Simulation summary

| Formula | Symmetry | Case | Functional | Remark | Result | observed |
|---|---|---|---|---|---|---|
| sulfur | Cmme | 1.5 GPa | r2SCAN+D3(BJ) | - | lowest optical phonon frequency at Γ (imaginary shown as negative) 83.27 cm⁻¹ | - |
| KZnAs (001) | P4/nmm | - | r2SCAN+rVV10 | - | surface energy γ 0.21 J/m2 | - |
| MgFeIr2 | Fm-3m | - | DFT (r2SCAN) | - | V/N 13.9 A^3/atom | - |
| BaGa(BO3)F2 | P63/m | oxygen monovacancy (V_O) | DD-RSH-CAM | further charges may be stable | E(+2/0) - E_VBM 5.18 eV; E_CBM - E(+2/0) 4.50 eV | - |
| ullmannite-type IrSbSe | P213 | at 600 K | DFT (r2SCAN) | - | median mean free path Λ of thermal energy carriers 64 nm; κ-weighted median phonon speed 2.6 km s⁻¹; median τ of heat-carrying phonons 18 ps | - |
| gallium antimonide | - | +0.75% [110]/[001] shear strain | DFT (r2SCAN) | - | computed smallest direct gap 0.362 eV | unstrained GaSb (F-43m): band gap = 0.8 eV (80 K, optical absorption edge) |
| zinc oxide | F-43m | oxygen monovacancy (V_O) | r2SCAN with HSE06 band edges | further charges may be stable | no-phonon line energy for hole trapping by the defect in charge state 0 1.29 eV; classical barrier ΔEb for non-radiative hole capture in the 0 charge state 0.08 eV | - |
| HfZr3GeO10 | R3m | - | SevenNet-0 (machine-learned potential) | - | lowest optical phonon frequency at Γ (imaginary shown as negative) -170.2 cm⁻¹ | - |
| C11H9Cl2N3O5 | P-1 | - | r2SCAN+rVV10 | - | nitrogen 2p occupation number per atom 2.4; nitrogen 2p band centre (filled states only, valence band top at zero) -6.95 eV; chlorine 3p occupation number per atom 5.1; chlorine 3p band centre (filled states only, valence band top at zero) -3.28 eV | - |
| NiPt6Si2 | C2/m | - | DFT (r2SCAN) | - | worst-axis ρ0λ 15.4 ×10⁻¹⁶ Ω m² | - |
| Y4Ni4Ga | C2/m | - | DFT (r2SCAN) | - | single-crystal elastic constant C44 28.9 GPa; single-crystal elastic constant C55 35.3 GPa; single-crystal elastic constant C66 29.9 GPa; single-crystal elastic constant C15 3.7 GPa; single-crystal elastic constant C25 -2.7 GPa; single-crystal elastic constant C35 -2.9 GPa | - |
| Al3As2Sb | Imm2 | ε_biax = +4.5% in the (010) plane | DFT (r2SCAN) | - | V/N 26.7 A^3/atom | - |
| Sr6TiO8 | Fm-3m | Ti on Sr's site | r2SCAN with HSE06 band edges | further charges may be stable | no-phonon line energy for hole trapping by the defect in charge state +1 3.77 eV; Franck–Condon shift for hole capture at charge +1 1.20 eV; average vibrational quantum for hole capture by a center of charge +1 60 meV; lower limit on the Huang–Rhys factor for hole capture by a center of charge +1 19.9; classical barrier ΔEb for non-radiative hole capture in the +1 charge state 1.37 eV; photoluminescence peak energy for radiative recombination of a valence-band hole with the defect in charge state +1 2.57 eV | - |
| K2AgRhF6 | Fm-3m | - | DFT (r2SCAN) | - | energy above the hull (EAH) 16 meV/atom; cohesive energy per atom 3.77 eV/atom; crystallographic density Dx 4.21 g/cm^3 | - |
| Sc2Ga9Al | P4/mmm | - | DFT (r2SCAN) | - | formation energy from the elements -0.27 eV/atom | - |
| Mg2Cd2Zn2Se5S | C2 | - | DFT (PBEsol) | doubtful | static dielectric constant 9.4 | - |